Computed values

AM05 gives zinc silicate (Zn2SiO4) in No. 227 (remark: without LO-TO splitting) an ω_max(Γ) of 791 cm-1. r²SCAN predicts that C15 PuNi2 (remark: doubtful: the average over energy may be far from the value at the Fermi level itself, and can even change the other way) has a density of states within about 0.2 eV of the Fermi energy of 1.402 states/eV per atom. r²SCAN predicts that Ca2Ni6SiB in R-3m has an ε_2^inter(0.5 eV) of 83, an ε_2^inter(0.75 eV) of 69, an ε_2^inter(1 eV) of 42, an ε_2^inter(1.25 eV) of 28, an ε_2^inter(1.5 eV) of 25 and an ε_2^inter(2 eV) of 15. r²SCAN gives CaMg5S6 in No. 12 a shear modulus of 52.0 GPa, a Young's modulus of 127 GPa, a Poisson's ratio ν of 0.22, a density ρ of 2.64 g/cc, a B of 75.4 GPa and an elastic anisotropy index Aᵁ of 0.00. r²SCAN gives KEuIrH6 in No. 216 an atomic volume of 12.6 Å³ per atom. HSE predicts that Mg2Al2O5 in No. 12 has a formation enthalpy of -2.97 eV per atom. HSE06 + spin-orbit coupling gives n-type carriers in TiRuGe in No. 46 a thermoelectric power at 900 K and a carrier density of 1e+18 cm⁻³ of -3 μV K⁻¹, a thermoelectric power at 900 K and a carrier density of 1e+19 cm⁻³ of -3 μV K⁻¹, a thermoelectric power at 900 K and a carrier density of 1e+20 cm⁻³ of -4 μV K⁻¹ and a thermoelectric power at 900 K and a carrier density of 1e+21 cm⁻³ of -12 μV K⁻¹. r2SCAN shifted to the HSE06 gap gives Cs2BO2(OH) in Pnma a direct optical absorption onset E_onset at 1 μm⁻¹ of 5.57 eV, a calculated absorption onset relative to the band gap of 0.84 eV, a direct optical absorption onset E_onset at 10 μm⁻¹ of 6.58 eV, a direct optical absorption coefficient α at λ = 589 nm of 0.00 per μm and an ideal PCE at 0.5 μm absorber thickness (direct transitions only) of 0.0 %. r2SCAN+rVV10 gives tetragonal niobium tetratelluride (110) on top of monoclinic SrGa4O7(001) a shortest interatomic distance across the interface of 2.01 Å and an interface dipole Δ of -0.94 eV. r2SCAN+rVV10 with HSE06 band edges predicts that C2/m Ga4GeO8(20-1) on Pnnm InS(010) has a valence band offset ΔE_v (positive if lower in InS) of -2.31 eV and a conduction band offset ΔE_c (positive if lower in InS) of 0.0536 eV. r²SCAN gives Y3PdPt2In3 in No. 189 a shortest Pd–In bond length of 2.75 Å, a shortest Pt–In bond length of 2.89 Å and a shortest Y–Pt bond length of 3.00 Å. In the lab, KCrSe2 (R-3m) shows a saturation moment per atom of 0.6825 μB (in a saturating field, 2 K, vibrating-sample magnetometry). r²SCAN gives KCrSe2 in No. 166 a net spin moment of 0.75 μ_B/atom. r2SCAN+rVV10 shifted to the HSE06 gap predicts that C15H6CuN7S in No. 31 has a long-wavelength refractive index of 1.96, an optical dielectric constant of 3.84, a refractive index at 589 nm of 2.24, a static electronic birefringence of 0.041, a refractive-index anisotropy at 589 nm of 0.366 and a direct optical absorption onset E_onset at 1 μm⁻¹ of 2.01 eV. r²SCAN gives phenakite-type lithium selenate a convex hull distance ΔE_hull of 0.0 meV atom⁻¹, an E_coh of 4.00 eV per atom and a density ρ of 2.99 g/cc. HSE predicts that the (001) facet of CaCoP2O7 in No. 2 (top layer O, then O and CaP, from the bulk band edges) has a valence band maximum below the vacuum level of 8.46 eV. r²SCAN gives CeRhGe in Pnma a net magnetization of 0.19 T and a spin polarization P at the Fermi energy of 62 %. r²SCAN gives La2Ti2O5Se2 in No. 12 an electron Fröhlich coupling constant of 2.24, an electron polaron binding energy of 137 meV, a hole–LO-phonon Fröhlich coupling α_h of 1.93, a hole-polaron binding energy E_b of 117 meV and an effective LO phonon energy ħω_LO of 60 meV. In the lab, CuFeO2 (delafossite, rhombohedral, R-3m) shows a saturation moment per atom of 1.25 μB (powder, in a saturating field, 8 K, pulsed-field magnetization). WC predicts that cuprous ferrite (CuFeO2) in No. 194 (parallel (FM) spin order) has a net spin moment of 0.26 μ_B/atom. rev-vdW-DF2 predicts that Nb substituting for Sc (next to 8 Sc and 4 Zr) in MgSc4Zr in P4/mmm (1 in 16) (remark: doubtful: it includes the strain energy of another functional's geometry) has a ΔE_sub of 0.26 eV. r2SCAN+rVV10 gives In2MoO4(TeO3)2 in No. 14 a shortest Mo–O bond length of 1.73 Å, a shortest Te–O bond length of 1.91 Å and a shortest In–O bond length of 2.11 Å. SOGGA predicts that Hf3FeIr2 in No. 123 has a spin polarization near E_F of 27.45 % and a largest local spin magnetic moment μ_spin of 0.976 μ_B. r²SCAN predicts that MgCd2S3 in Imm2 has an average Bader charge of Mg of 1.68 e, an average Bader charge of Cd of 0.94 e and an average Bader charge of S of -1.18 e. r2SCAN + spin-orbit coupling predicts that MgGaAlTe4 in No. 82 has a σ/τ (undoped, 900 K) of 0.00048 ×10¹⁸ per Ω m s. r²SCAN gives FeNi2 in No. 63 a L* of 85, a CIELAB a* of 0.00, a CIELAB b* (+ yellow, − blue) of 3 and a CIE 1976 a,b chroma of 3. r²SCAN gives Ti6SiTe2 in No. 189 an ε_2^inter(3 eV) of 11 and an ε_2^inter(5 eV) of 10. r2SCAN+rVV10 shifted to the HSE06 gap gives InAlI4 in No. 11 a refractive index at 31° from [001] at a wavelength of 589 nm of 2.21, a n(589 nm) at 25° from the a axis of 2.25 and a refractive index n_b at 589 nm of 2.28. r²SCAN predicts that NiIrZn in No. 107 has a net spin moment of 0.00 μ_B/atom. r²SCAN predicts that BaGe6N8 in No. 44 (for T = 300 K) has a median heat-carrier MFP of 47 nm, a median group velocity v_g of the heat carriers of 3.1 km/s and a median relaxation time τ of the heat carriers of 17 ps. DD-RSH-CAM gives a phosphorus dopant on a nitrogen site (PN) in calcium nitride (Ca3N2) in No. 167 a (+/0) level relative to the valence band maximum of 0.55 eV and a (+/0) level's depth below the conduction band minimum of 1.47 eV. r2SCAN+rVV10 with HSE06 band edges predicts that orthorhombic Cu3Sn(100) deposited on tetragonal silver indium selenide (101) (remark: this method failed a lab check: a barrier's change between two metals on one substrate) has an electron Schottky barrier of -0.18 eV and a hole Schottky barrier of 1.06 eV. r²SCAN predicts that Sr3CaHf4O12 in No. 6 has a convex hull distance ΔE_hull of 8 meV atom⁻¹, an E_coh of 6.99 eV per atom, a density ρ of 7.48 g/cc and a formation energy per atom including spin-orbit coupling of -3.642 eV per atom. Boltzmann equation in r2SCAN gives chalcopyrite AIS a ratio of coherence conductivity κ_c to total lattice thermal conductivity κ_L at room temperature (BTE with the r2SCAN functional) of 10.74 %, a ratio of κ_L in the most conductive direction to that in the least conductive at room temperature (Boltzmann transport, r²SCAN) of 1.04, a κ_lat along the lowest-conductivity axis (T = 300 K, BTE, r²SCAN) of 0.94 W/(m K), a mean ratio of phonon line width to phonon frequency at room temperature (DFT-BTE, r2SCAN) of 3.06 %, an orientation-averaged phonon thermal conductivity at room temperature from r²SCAN Boltzmann transport calculations of 0.96 W/(m K) and a mean phonon thermal conductivity κ_ph at room temperature and 20 nm grain size calculated with the r2SCAN functional of 0.536 W/(m K).